DFT results

r2SCAN meta-GGA predicts that Sc6Hf4C8Sb (space group P2/m) has a density of 6.87 g/cm³, an energy above competing phases of 22 meV/atom, a cohesive energy of 6.81 eV/atom and a states at Fermi level of 0.17 per eV per atom.

r2SCAN meta-GGA gives Pd6Sn2Te (space group P-62m) a field gradient Vzz (Sn) of 17.9 ×10²¹ V/m², a field gradient's asymmetry (Sn) of 0.00, a field gradient Vzz (Te) of 4.95 ×10²¹ V/m² and a field gradient's asymmetry (Te) of 0.00.

r2SCAN meta-GGA predicts that a randomly substituted solid solution of CuGaSSe (space group I-42d) has a formation energy of -0.64 eV/atom.

DFT (PBEsol) predicts that GaAl2BP4(11-20) (space group P3m1) (9.2 Å film) has a surface energy of 0.58 J/m2.

r2SCAN+U gives NiTe4O12 (space group P1) a formation energy of -1.02 eV/atom.

r2SCAN meta-GGA gives ZnAlPS (space group R3m) a rms displacement along one axis at 298 K (Zn) of 0.102 Å, a rms displacement along one axis at 298 K (Al) of 0.086 Å, a rms displacement along one axis at 298 K (P) of 0.083 Å and a rms displacement along one axis at 298 K (S) of 0.087 Å.

r2SCAN meta-GGA gives Ni7PtSi8 (space group P-1) a ratio of the second-greatest to the greatest of the three principal plasma energies of 0.94, a share of sunlight that a flat surface absorbs of 47 %, a transmittance of daylight through a film 200 nm thick of 0.00 %, a plasmonic quality −ε1/ε2 at 555 nm of 0.00, a reflectance at 555 nm of 50 % and a contrast of the reflectance between polarisations at 555 nm of 6 points.

r2SCAN meta-GGA predicts that InAl2N3 (space group Cc) has an elastic constant (C46) of -43.1 GPa.

r2SCAN+rVV10 gives scandium thiophosphate(011) (space group P-1) (outermost layer S, subsurface S and Sc, from the bulk band edges) a surface ionization energy of 6.62 eV.

r2SCAN + SOC predicts that Cs2Te2 (space group Pbam) (remark: The undoped crystal's own electrons and holes change the coefficient by 10 μV/K or more up to 10¹⁸ per cm³ at 900 K, and the second set's often at heavier doping and lower temperature too. Those values hang on the gap, and on giving electrons and holes the same relaxation time. r2SCAN usually makes a gap too narrow. HSE06 gives these bands a gap of 1.74 eV) has a undoped conductivity over relaxation time (600 K) of 3.2e-05 ×10¹⁸ per Ω m s and a undoped conductivity over relaxation time (900 K) of 0.0034 ×10¹⁸ per Ω m s.

r2SCAN + SOC predicts that electrons in Mg4ZrN4 (space group P-1) has a Seebeck coefficient at 300 K (doping 1e+18 per cm³) of -373 μV/K, a Seebeck coefficient at 300 K (doping 1e+19 per cm³) of -186 μV/K and a Seebeck coefficient at 300 K (doping 1e+20 per cm³) of -56 μV/K.

r2SCAN meta-GGA gives Sc3Hf2Si4 (space group P4_12_12) a resistivity times mean free path along worst axis of 95.0 ×10⁻¹⁶ Ω m².

SG4 gives IrIn3 (space group P4_2/mnm) a density of states within about 0.4 eV of the Fermi level of 0.315 states/eV per atom.

DFT (PBEsol) gives Pb3SiO6 (space group R-3) (remark: doubtful) a static dielectric constant of 56.4.

r2SCAN meta-GGA predicts that ordered Ge0.5Si0.5O2 (space group Cmmm) has a lowest optical phonon at the zone centre (negative if imaginary) of 196.0 cm⁻¹, a mean lattice thermal conductivity at 300 K of 54.91 W/(m K) and a mean lattice thermal conductivity at 300 K with a single isotope of each element of 57.61 W/(m K).

r2SCAN+U predicts that ZnGaCrO4 (space group Imma) has an electrons per atom (filled shells, Zn 3d) of 9.9, a band centre from the valence band top (filled shells, Zn 3d) of -4.76 eV, an electrons per atom (filled shells, Ga 4s) of 0.5, a band centre from the valence band top (filled shells, Ga 4s) of -6.15 eV, an electrons per atom (filled shells, Ga 4p) of 0.7 and a band centre from the valence band top (filled shells, Ga 4p) of -4.49 eV.

r2SCAN meta-GGA predicts that LuNiIn2(170) (space group Cmcm) (no spin) has a surface energy of 1.17 J/m2.

r2SCAN with HSE06 band edges predicts that the oxygen self-interstitial (O_i) in aragonite-type lead(II) carbonate (in the growth that favours it most) has a formation energy with Fermi level in mid gap of 1.63 eV.

r2SCAN meta-GGA predicts that a neutral nitrogen vacancy (V_N) in sodalite-type Mg4P6N12S (N-rich) has a unrelaxed formation energy of 4.38 eV and a change of net moment of 1 μB.

DFT (PBEsol) gives GdMnCo4 (space group F-43m) (remark: not the ground state) a lowest optical phonon at the zone centre (negative if imaginary) of 132.7 cm⁻¹.

r2SCAN meta-GGA gives a (310)-oriented surface of Er2O2(SO4) (space group C2/c) (remark: 4f levels left out) a surface ionization energy of 7.09 eV.

G0W0@r2SCAN gives NaSn2As2 (space group R-3m) a lifetime of electrons at 2 eV by G0W0 of 11.9 fs, an inelastic mean free path of electrons at 2 eV by G0W0 of 6.0 nm, an inelastic mean free path of electrons at 5 eV by G0W0 of 1.6 nm, a lifetime of holes at 2 eV by G0W0 of 3.2 fs and an inelastic mean free path of holes at 2 eV by G0W0 of 1.6 nm.

Measurements on Ca3PbH2 (Cmcm) find a volume of 22.45 Å³/atom (296 K, diffraction). PET-MAD-S 1.6 (machine-learned potential) predicts that Ca3PbH2 (space group Cmcm) has a volume of 22.3 Å³/atom.

r2SCAN meta-GGA predicts that cubic Laves phase YbRh2(311) (outermost layer half a layer of Rh, subsurface Yb) has a work function of 3.77 eV.

HSE06 + SOC predicts that holes in CaCO3 (space group P321) has a Seebeck coefficient at 900 K (doping 1e+18 per cm³) of 863 μV/K, a Seebeck coefficient at 900 K (doping 1e+19 per cm³) of 664 μV/K, a Seebeck coefficient at 900 K (doping 1e+20 per cm³) of 466 μV/K and a Seebeck coefficient at 900 K (doping 1e+21 per cm³) of 267 μV/K.

r2SCAN + SOC predicts that electron carriers in AsSeS (space group P2_1) (remark: The undoped crystal's own electrons and holes change the coefficient by 10 μV/K or more up to 10¹⁸ per cm³ at 900 K, and the second set's often at heavier doping and lower temperature too. Those values hang on the gap, and on giving electrons and holes the same relaxation time. r2SCAN usually makes a gap too narrow. HSE06 gives these bands a gap of 1.90 eV) has a Seebeck coefficient at 300 K (doping 1e+18 per cm³) of -583 μV/K, a Seebeck coefficient at 300 K (doping 1e+19 per cm³) of -386 μV/K, a Seebeck coefficient at 300 K (doping 1e+20 per cm³) of -198 μV/K and a Seebeck coefficient at 300 K (doping 1e+21 per cm³) of -54 μV/K.

r2SCAN+rVV10 shifted to the HSE06 gap predicts that RbKAgSb (space group P2_1/m) has a computed onset above band gap of 0.50 eV, an onset of direct absorption at 10 per μm of 2.40 eV, a direct absorption at 589 nm of 0.52 per μm and an efficiency of an ideal solar cell 0.5 μm thick by direct absorption of 17.0 %.

r2SCAN meta-GGA predicts that the complex formed by a fluorine-on-oxygen substitution and a lanthanum vacancy (F_O–V_La) in A-lanthanum sesquioxide (remark: F_O–v_La can rearrange into a lower defect) has a metastable transition level above valence band (-1/-2) of 0.23 eV.

r2SCAN meta-GGA gives SnP3 (space group R-3m) a superconducting gap of 0.018 meV, a London penetration depth of 62 nm, a coherence length of 6300 nm, a Sommerfeld coefficient with phonon enhancement of 2.7 mJ/(K² mol of formula units), a states of both spins at Fermi level of 0.21 per eV per atom and a plasma energy of 3.7 eV.

EAM (force field) gives Fe2CoPd3 (space group P4/mmm) a volume of 13.3 Å³/atom.

HSE06 + SOC predicts that GaGeAsS (space group P3m1) has a undoped Seebeck coefficient (900 K) of -173 μV/K.

DFT (PBEsol) predicts that RbNaCaH4 (space group I4mm) has a lowest optical phonon at the zone centre (negative if imaginary) of -201.2 cm⁻¹, a mean electronic relative permittivity of 3.234, a long-wavelength refractive index (mean over directions) of 1.798 and a birefringence (extraordinary less ordinary index) of -0.015.